DFT results

crystal, symmetry, system, observed, method, remark, result
Sb2Se3, -, "nanosheet, untwisted bilayer, Se over a subsurface Se site of the other layer", -, optB88-vdW, -, ionization potential 5.54 eV
monoclinic strontium cobalt iron oxide SrCoFeO4, Cc, -, -, r2SCAN+U, -, formation energy from the elements -1.93 eV/atom
B2 LiAg, -, -, volume = 15.90 Å³/atom (diffraction), r²SCAN, -, volume per atom 15.5 Å³ per atom
tetragonal CeTh2O4Se2, I4mm, -, -, r²SCAN, -, pressure coefficient dν/dP of the highest optical mode at Γ 3.41 cm⁻¹ per GPa; Grüneisen parameter γ of the highest Γ-point mode 0.75; pressure slope dν/dP of the highest-wavenumber Raman band 3.41 cm⁻¹ per GPa; lowest mode Grüneisen parameter among Γ-point phonons above 50 cm⁻¹ 0.75; bulk modulus K under hydrostatic loading 127 GPa; frequency of the highest optical mode at q = 0 neglecting LO–TO splitting 575 1/cm
monoclinic Sr2CoO3Cl, P21/m, -, -, r2SCAN+U, -, density 4.80 g/cm^3; energy above the convex hull of competing phases -18 meV/atom
NiAs-type TiAs, -, -, -, "PBEsol+DMFT at 600 K with a fixed double counting, paramagnetic", -, "energy gap from paramagnetic DMFT 0.0 eV; ratio of the DMFT effective mass to the band mass 1.3; Sommerfeld coefficient γ per formula unit from DMFT 5.1 mJ/(mol K²); largest DMFT instantaneous on-site magnetic moment (z component) 1.61 μB; DMFT long-time local moment along one axis in the paramagnetic state, maximum over sites 0.2 μB"
hcp Sc, P63/mmc, -, highest zone-centre phonon = 230.5 cm⁻¹ (inelastic neutron scattering), GGA-PBEsol, without LO-TO splitting, ω_max(Γ) 236 1/cm
tetragonal AgBSe2, I-42d, -, -, evGW0 from PBE, -, lowest direct quasiparticle bandgap at the evGW₀ level 2.80 eV
trigonal intermetallic RuRh, P-3m1, -, -, GGA-PBEsol, -, "bulk resistivity × MFP, basal plane 4.437 10⁻¹⁶ Ω m²; c-axis resistivity–mean free path product 6.531 10⁻¹⁶ Ω m²"
tetragonal CaY2O3Te, P42/mnm, -, -, r²SCAN, -, separation ΔE between the top valence band and the next lower band at the hole band edge 0.00 eV; smallest vertical gap to the next band up among states near the conduction band edge 0.00 eV; minimum energy spacing between the highest and second-highest valence bands near the band edge 0.00 eV; energy separation between the CBM and the opposite-spin conduction band edge 0.00 eV; splitting between the spin-up and spin-down valence band maxima 0.00 eV
trigonal scandium zirconium indium nitride Sc3ZrIn2N2, P3m1, -, -, anisotropic Eliashberg theory in PBEsol, -, superconducting transition temperature from anisotropic Eliashberg theory 0.0 K
YMn2Al3, Cmmm, -, -, r²SCAN, -, net magnetic moment μ 0.00 Bohr magnetons per atom